{"formula": "monoclinic Al2AsBi3GaIn", "sg": "Pm", "xc": "DFT (LDA)", "atomic volume [Å³/atom]": 29.8}
{"formula": "monoclinic Bi2O6W", "sg": "C2/m", "xc": "PET-OMat-S+D3(BJ) (machine-learned potential)", "atomic volume [Å³/atom]": 14.1, "experiment": "volume = 14.40 Å³/atom (diffraction)"}
{"formula": "tetragonal Cd2GaLiS4", "sg": "I-42m", "case": "-3% biaxial strain in the (001) plane", "xc": "PET-OMat-S (machine-learned potential)", "atomic volume [Å³/atom]": 22.7}
{"formula": "LiHfRhSn", "sg": "F-43m", "xc": "DFT-PBEsol", "atomic volume [Å³/atom]": 16.1}
{"formula": "triclinic C7H9NO2S", "sg": "P1", "case": "at 2 GPa", "xc": "r2SCAN+rVV10", "atomic volume [Å³/atom]": 8.5, "experiment": "C7H9NO2S (P1) at ambient pressure: volume = 10.14 Å³/atom (295 K, diffraction)"}
{"formula": "Mg3Ga6As8", "sg": "Pmm2", "xc": "DFT-r2SCAN", "atomic volume [Å³/atom]": 23.0}
{"formula": "corundum-type O3V2", "sg": "R-3c", "xc": "PET-OMat-S (machine-learned potential)", "atomic volume [Å³/atom]": 10.7, "experiment": "volume = 9.86 Å³/atom (diffraction)"}
{"formula": "Rb2NaNbS4", "sg": "Fddd", "xc": "r2SCAN+rVV10", "atomic volume [Å³/atom]": 31.4}
{"formula": "Cd5TeSe4", "sg": "P3m1", "xc": "r2SCAN+rVV10", "atomic volume [Å³/atom]": 29.6}
{"formula": "tetragonal AgPt12Sb3", "sg": "P4/mmm", "xc": "DFT-r2SCAN", "atomic volume [Å³/atom]": 16.4}
{"formula": "tetragonal CuHg2InS4", "sg": "I-4", "xc": "DFT-r2SCAN", "atomic volume [Å³/atom]": 23.5}
{"formula": "orthorhombic Co3Ni7", "sg": "Amm2", "case": "-1% uniaxial strain along [100]", "xc": "PET-OMat-S (machine-learned potential)", "atomic volume [Å³/atom]": 10.8}